r2SCAN run on Ca2Pb (space group P63/mmc) finished: cell volume per atom = 30.9 Å^3/atom
r2SCAN run on HfPd (space group Pm-3m) finished: cell volume per atom = 18.1 Å^3/atom
r2SCAN run on Ni2ZnGe (space group Fm-3m) finished: width of the photon-energy interval showing hyperbolic behaviour = 0.00 eV, chroma C* = 8, perceptual lightness L* = 71, a* = -5, b* value = -6, smallest principal value of ħω_p = 6.96 eV
r2SCAN run on Fe2NiO6Os (space group R3) finished: calculated density = 7.46 g/cm3, formation energy with respect to competing phases = 91 meV/atom, cohesive energy Ec = 5.25 eV per atom, density of states at the Fermi level = 0.38 per eV per atom
PBEsol run on Hf3N4V (space group P4/mmm) finished: second-order elastic constant C13 = 122.6 GPa, second-order elastic constant C33 = 582.6 GPa, second-order elastic constant C44 = 110.2 GPa, ν_VRH = 0.269, longitudinal sound velocity vl (polycrystalline) = 6.411 km/s, transverse sound velocity vt of the polycrystalline aggregate = 3.604 km/s
r2SCAN run on FeB-type MnB (space group Pnma) finished: max. atomic moment = 2.15 Bohr magnetons, net magnetization = 1.46 T, abs(P(EF)) = 28 %, FM stabilisation energy against the most favourable competing order = 113.9 meV per magnetic atom; vs expt.: net moment = 0.92 μB/atom (at 10 K, by vibrating-sample magnetometry, on a single crystal)
HSE06 run on Ca2B2O5 (space group P-1) finished: theoretical Eg (direct) = 6.50 eV
PBE run on hcp Re (space group P63/mmc), under an applied pressure of 2 GPa finished: lowest zone-center optical phonon frequency (negative if imaginary) = 91.14 cm-1
r2SCAN+rVV10 run on Cs2LiLuCl6 (space group Fm-3m) finished: ΔEf = -2.52 eV per atom
PBE0@PBE run on Mg2O3Zn (space group P-3m1), (0001) biaxial strain, ε∥ = +2.4%, ε⊥ = 0 finished: theoretical band-gap energy = 5.27 eV
PBEsol run on CaLa3 (space group Pm-3m) finished: calculated density = 5.362 g/cm3, average nearest-neighbour interatomic distance = 3.684 Å, lattice parameter along the a axis = 5.211 Å, mean separation ⟨d⟩ between calcium and its 12 closest neighbors = 3.684 Å, mean separation ⟨d⟩ between lanthanum and its 12 closest neighbors = 3.684 Å
RPBE run on Ba2BiNdO6 (space group P21/c), compare: mixture (remark: 4f levels left out) finished: RPBE band gap = 1.69 eV
r2SCAN run on rock salt GaTe (space group Fm-3m) finished: calculated density = 6.52 g/cm3, formation energy with respect to competing phases = 229 meV/atom, cohesive energy Ec = 2.77 eV per atom, density of states at the Fermi level = 0.37 per eV per atom; vs expt.: GaTe (monoclinic, C2/m): density = 5.44 g/cm³
SevenNet-0+D3(BJ) (machine-learned potential) run on Al2H8Mg (space group P-3m1), two-dimensional (2D) nanosheet, 1 ML finished: energy of cleavage = 0.37 J/m^2
r2SCAN run on Al2Bi2O9V2 (space group Pbam) finished: ΔEf = -2.43 eV per atom
r2SCAN+U run on Fe4O5 (space group C2/m) finished: net magnetization = 0.00 μB per atom
r2SCAN+rVV10 run on ordered Hf0.25Zr0.75O2 (space group P-4m2) finished: ΔEf = -3.87 eV per atom
r2SCAN+rVV10 run on Ag2MnSe2 (space group P-3m1) finished: net magnetization = 0.00 μB per atom
vdW-DF-cx run on BiTeTh (space group P4/nmm) finished: calculated density = 10.32 g/cm3, formation energy with respect to competing phases = -34 meV/atom, density of states at the Fermi level = 0.50 per eV per atom
r2SCAN+rVV10 run on FGaTe (space group Cmce) finished: cell volume per atom = 26.5 Å^3/atom
PET-OMAD-S+D3(BJ) (machine-learned potential) run on Sr4S3O (space group Pm-3m) (remark: doubtful: the cell and its end members may not have kept one structure) finished: mixing enthalpy with respect to Fm-3m SrO and Fm-3m SrS = 163.0 meV/atom
r2SCAN run on Cu2GaO4Sc (space group R-3m), 1/1 superlattice finished: calculated density = 5.332 g/cm3, average nearest-neighbour interatomic distance = 1.894 Å, lattice parameter along the a axis = 3.099 Å, unit-cell edge length c = 34.34 Å, mean separation ⟨d⟩ between gallium and its 6 closest neighbors = 2.034 Å, mean separation ⟨d⟩ between scandium and its 6 closest neighbors = 2.087 Å
PBE run on InP finished: CBM effective mass = 0.04 m₀; vs expt.: electron mass = 0.077 m_e (at Γ)
r2SCAN run on BrCdCl2Rb (space group Cmmm) finished: calculated density = 3.90 g/cm3, formation energy with respect to competing phases = 26 meV/atom, cohesive energy Ec = 2.79 eV per atom